Calculated properties

In experiments on CdSiO3 (P21/c), the band gap is 5.1 eV (powder, 10 K, synchrotron UV-VUV luminescence excitation edge).
Task: estimate the hybrid DFT (HSE06) result for CdSiO3 (P-1).
Answer: theoretical smallest valence-to-conduction band separation at the same k-point 4.49 eV

Q: What does DFT (r2SCAN) give for Al1 Ca2 Ir2 Mg1 (Ibam)?
A: The density of states at the Fermi level with spin-orbit coupling is 0.27 per eV per atom and the E_coh (SOC) is 4.23 eV/atom.

Task: estimate the r2SCAN+U+rVV10 result for Cs3PbMn2Cl9 (P-3m1).
Answer: density of states effective mass for electrons 1.0 m₀, CB effective density of states at 300 K 2.6e+19 cm⁻³, energy separation to the next conduction band of the same spin 0.36 eV, mh 1.6 m₀, hole DOS effective mass 2.7 m₀ and NV (300 K) 1.1e+20 cm⁻³

Q: What does hybrid DFT (HSE06) give for Al2 Cu2 Pt1 Ru1 (Fmm2)?
A: The ΔHf is -0.14 eV/atom.

Task: estimate the DFT (r2SCAN) result for F8 Na1 Sr1 Zn2 (I-4).
Answer: closest Zn–F contact distance 1.87 angstrom, closest Na–F contact distance 2.39 angstrom and closest Sr–F contact distance 2.43 angstrom

Task: estimate the hybrid DFT (HSE06) result for In (P63/mmc) (started as P63/mmc) (remark: doubtful).
Answer: average Fermi velocity 14.48 10⁵ m/s

Task: estimate the DFT (r2SCAN) result for O12 P2 Se1 Ti2 (Cc).
Answer: energy spacing of the two uppermost valence bands 0.04 eV

Task: estimate the r2SCAN with spin–orbit coupling result for valence-band holes in Pd1 S4 Sb2 (P2₁/c) (remark: The undoped crystal's own electrons and holes change the coefficient by 10 μV/K or more up to 10¹⁹ per cm³ at 900 K, and the second set's often at heavier doping and lower temperature too. Those values hang on the gap, and on giving electrons and holes the same relaxation time. r2SCAN usually makes a gap too narrow. HSE06 gives these bands a gap of 1.40 eV).
Answer: maximum power factor per unit relaxation time (PF/τ) at 300 K 4.0 ×10¹⁰ W/(m K² s), maximum power factor per unit relaxation time (PF/τ) at 600 K 11 ×10¹⁰ W/(m K² s) and maximum power factor per unit relaxation time (PF/τ) at 900 K 19 ×10¹⁰ W/(m K² s)

Task: estimate the DFT (r2SCAN) result for Al1 Ba1 Ga2 Zn1 (I-4m2).
Answer: shear modulus G 39.3 GPa, modulus of elasticity 95.5 GPa, Poisson's ratio 0.21, D_calc 5.54 g/cm3, bulk modulus −V(∂P/∂V) 55.7 GPa and universal anisotropy factor AU 0.51

When WS2 (P63/mmc) is measured, the highest zone-centre phonon is 438.3 cm⁻¹ (powder, 300 K, infrared reflectance).
Q: What does r2SCAN+rVV10 give for rhombohedral WS₂ (remark: without LO-TO splitting)?
A: The ω_max(Γ) is 438 cm^-1.

Task: estimate the DFT (r2SCAN) result for O1 Sc5 (C2/c) (remark: the magnetic order is undecided).
Answer: net magnetic moment μ 0.13 μ_B/atom

Task: estimate the r2SCAN+rVV10 result for Ag2TaSe4 (P-42m).
Answer: density of states at the Fermi level with spin-orbit coupling 0.79 per eV per atom

Task: estimate the DFT (PBEsol) result for Br6 K2 Os1 (Fm-3m) (-2% uniaxial strain parallel to [111]).
Answer: theoretical band gap 0.00 eV

Q: What does HSE06 with spin–orbit coupling give for electron transport in La2 O5 Se2 Ti2 (C2/m)?
A: The 900 K Seebeck coefficient when doped to 1e+18 carriers per cubic centimeter is -686 μV/K, the 900 K Seebeck coefficient when doped to 1e+19 carriers per cubic centimeter is -488 μV/K, the 900 K Seebeck coefficient when doped to 1e+20 carriers per cubic centimeter is -294 μV/K and the 900 K Seebeck coefficient when doped to 1e+21 carriers per cubic centimeter is -134 μV/K.

Q: What does hybrid DFT (HSE06) give for the (001) surface of SbO(AsO4) (P212121) (ending in 2 O over Sb, from the bulk band edges)?
A: The surface electron affinity is 6.78 eV.

Task: estimate the SCAN result for Ge3 Hf1 Ru4 (Pmmm).
Answer: density of states within about 0.2 eV of the Fermi energy 0.190 states/eV per atom

Q: What does DFT (r2SCAN) give for Nb7 Ta1 (314) (I4/mmm)?
A: The work function φ is 3.84 eV.

Q: What does PBEsol+DMFT at 600 K with a fixed double counting give for Mg1 Pd1 Y1 (P-62m)?
A: The smaller of the magnetic-ion shares of the valence and conduction band edge states in DMFT, taken as 0 when no gap exists or a wide band sets it is 0.00 %.

Q: What does r2SCAN+rVV10 give for a-Se₀.₄Si₀.₂₈Ge₀.₁₉S₀.₁₃ (remark: a learned potential made the glass; this method failed its lab check; its conductivities tend to be low)?
A: The Allen-Feldman thermal conductivity at 100 K is 0.153 W m-1 K-1, the Allen-Feldman thermal conductivity at 150 K is 0.168 W m-1 K-1, the Allen-Feldman thermal conductivity at 200 K is 0.176 W m-1 K-1, the Allen-Feldman thermal conductivity at 250 K is 0.180 W m-1 K-1, the Allen-Feldman thermal conductivity at 400 K is 0.186 W m-1 K-1 and the Allen-Feldman thermal conductivity at 500 K is 0.187 W m-1 K-1.

Q: What does DFT (r2SCAN) give for C 1s in anti-CdCl2-type Y₂C (reference: graphite, in space group 194)?
A: The binding energy below the Fermi energy is 281.20 eV, the core-level binding energy shift is -3.20 eV, the ΔBE (initial-state contribution) is -1.80 eV and the BE shift due to core-hole screening is -1.40 eV.

Task: estimate the r2SCAN with HSE06's shift result for a-Si₀.₅₅Ge₀.₃₄Ca₀.₁₁O₁.₈₉ (remark: a learned potential made the glass).
Answer: theoretical optical band gap (Tauc) 5.579 eV and index of refraction at 633 nm 1.567

Task: estimate the Ziman's formula (on r2SCAN's electron-phonon coupling, with PBEsol's spin-orbit correction) result for CaSc2Pt3 (P4/mmm).
Answer: r2SCAN phonon-limited temperature coefficient of resistivity α at 300 K with any correction for spin-orbit coupling 0.345 % per K

Q: What does hybrid DFT (HSE06) give for electron transport in NaCl-type ErP?
A: The maximum power factor per unit relaxation time (PF/τ) at 300 K is 2.9 ×10¹⁰ W/(m K² s), the maximum power factor per unit relaxation time (PF/τ) at 600 K is 10 ×10¹⁰ W/(m K² s) and the maximum power factor per unit relaxation time (PF/τ) at 900 K is 21 ×10¹⁰ W/(m K² s).

Task: estimate the DFT (r2SCAN) result for a dilute Ba impurity in alpha-WSi₂ (remark: it replaces Si).
Answer: dissolution enthalpy under solute-saturated conditions 8.30 eV and volume change 20.8 Å³ per solute atom